Simulation summary

Task: estimate the v2-sregTM result for the orthorhombic Fe5Ir(010) surface (Cmmm, #65) (17.3 Å thin film).
Answer: magnetization M 2.4 μB/atom

Q: What does r2SCAN give for orthorhombic Sr2RhIrN2 (Pmmm, #47)?
A: The shear elastic modulus is 53.9 GPa, the Young's modulus (Y) is 140 GPa, the Poisson coefficient is 0.29, the density ρ is 7.45 g/cm3, the bulk modulus under hydrostatic loading is 99.6 GPa and the elastic anisotropy (universal index) is 3.0.

Task: estimate the r²SCAN+rVV10 result for a SiC (100) (F-43m)/rock-salt NiO (100) junction.
Answer: work of separation (WoS) 2.89 J/m², shortest interatomic distance across the interface 1.70 Å and dipole-induced potential shift at the interface 1.33 eV

Task: estimate the r2SCAN result for C_N (next to 1 Cr, 1 Ti and 4 W) in tetragonal TiWCr2N2 (P4mm, #99) (on 1 of 8 sublattice sites).
Answer: electronic DOS in a window of about ±0.4 eV centered on the Fermi energy 0.401 states/eV per atom

Q: What does GW (G0W0@r²SCAN) give for tetragonal Sr2Ca2P2O (I4/mmm, #139)?
A: The computed direct gap Eg^dir is 2.43 eV, the quasiparticle renormalization factor Z at the VBM is 0.76, the quasiparticle residue at the bottom of the conduction band is 0.79, the computed band gap with SOC is 2.40 eV and the computed direct gap Eg,dir with spin-orbit coupling included is 2.40 eV.

Task: estimate the r²SCAN+U result for monoclinic NaInPu2Cl8 (P2/m, #10).
Answer: magnitude of e²qQ/h at the In site 70.0 MHz and maximum indium nuclear quadrupole resonance (NQR) frequency 11.3 MHz

Task: estimate the r2SCAN result for the (01-12) surface of ThB2C (R-3m).
Answer: workfunction 3.1 eV

Task: estimate the r²SCAN+rVV10 result for rhombohedral TlCa3I8 (R-3m, #166).
Answer: V/N 40 Å^3/atom

Task: estimate the r²SCAN with spin–orbit coupling result for electrons in orthorhombic Ca2CdP2 (Cmc2_1, #36).
Answer: max. power factor/τ (T = 300 K) 11 ×10¹⁰ W/(m K² s), max. power factor/τ (T = 600 K) 29 ×10¹⁰ W/(m K² s) and max. power factor/τ (T = 900 K) 46 ×10¹⁰ W/(m K² s)

Q: What does r2SCAN give for La2Ni3Si6 (Cmmm)?
A: The average Bader charge of La is 1.46 e, the average Bader charge of Ni is -0.72 e and the average Bader charge of Si is -0.13 e.

When BaV4O9 (P2/c) is measured, the volume is 11.67 Å³/atom (150 K, diffraction).
Task: estimate the r²SCAN+U result for monoclinic BaV4O9 (P2/c, #13).
Answer: V/N 12 Å^3/atom

Task: estimate the r2SCAN result for tetragonal Ce2SnO2 (I4/mmm, #139).
Answer: Sn 5p PDOS per atom integrated over occupied states 2.9, centroid of the occupied Sn 5p PDOS (EF = 0) -1.37 eV, O 2p PDOS per atom integrated over occupied states 4.6 and centroid of the occupied O 2p PDOS (EF = 0) -5.04 eV

Q: What does r2SCAN give for tetragonal Mg8PdIn2 (I4/mmm, #139)?
A: The shear elastic modulus is 27.6 GPa, the Young's modulus (Y) is 69.8 GPa, the Poisson coefficient is 0.27, the density ρ is 3.72 g/cm3, the bulk modulus under hydrostatic loading is 49.4 GPa and the elastic anisotropy (universal index) is 0.68.

Task: estimate the r²SCAN+rVV10 result for a Re (0001)/Ga2O3 (0001) (corundum structure) stack.
Answer: interfacial separation 2.15 Å

Task: estimate the r2SCAN result for cubic Pu3PbH (Pm-3m, #221).
Answer: average Bader charge of Pu 0.73 e, average Bader charge of Pb -1.51 e and average Bader charge of H -0.68 e

Q: What does r²SCAN+rVV10 give for Pm-3m Ba3SnO(110) on Fm-3m NbC(100)?
A: The work of separation (WoS) is 0.82 J/m², the shortest interatomic distance across the interface is 2.91 Å and the V_CPD is -1.77 eV.